According to Stillinger-Weber (force field), zinc-blende ZnS in F-43m (at 10 GPa) has a volume of 18.4 Å³ per atom. In experiments on ZnS (F-43m) at ambient pressure, the volume is 19.84 Å³/atom (diffraction).